First-principles data

Within DFT-r2SCAN, Sr5MgGa2 in I4/mcm, #140 is found to have a shortest Ga–Ga bond length of 2.52 Å, a minimum strontium–gallium bond distance d_min of 3.37 Å and a minimum strontium–magnesium bond distance d_min of 3.69 Å. Within DFT-r2SCAN, La2Au in C2/m, #12 is found to have an ε_1 at 633 nm of -14 and an ε″(633 nm) of 20. Within r2SCAN+rVV10, SrMo2O5(SeO3)2 in P-1, #2 is found to have a cell volume per atom of 14 Å³/atom. In the lab, it shows a volume of 14.75 Å³/atom (200 K, diffraction). C4H7NO4 in C2/c, #15 was studied in DFT-HSE06, where its computed E_gap equals 6.4 eV. NiGa2P3 in Cm, #8 was studied in DFT-PBEsol, where its N(E) within ~0.4 eV of E_F equals 0.503 states/eV per atom. Within r2SCAN+rVV10, Sr2SiSe4 in Ama2, #40 is found to have an elastic shear modulus of 18.4 GPa, a tensile modulus of 47.0 GPa, a negative ratio of transverse to axial strain of 0.28, a mass per unit volume of 4.36 g cm⁻³, a bulk modulus under hydrostatic loading of 34.2 GPa and a universal anisotropic index of 0.14. Hf3Rh5 in Pbam, #55 was studied in DFT-r2SCAN, where its Hf 5d PDOS at E_F (states/eV/Hf atom) equals 0.28 and its Rh 4d PDOS at E_F (states/eV/Rh atom) equals 0.33. Ruddlesden-Popper Sr2TiO4 (biaxial ε_∥ = +1.5%, (110) plane) was studied in DFT-r2SCAN (remark: without LO-TO splitting), where its highest Γ-point phonon frequency equals 551 cm^-1. In experiments on unstrained Sr2TiO4 (I4/mmm), the highest zone-centre phonon is 578 cm⁻¹ (powder, Raman).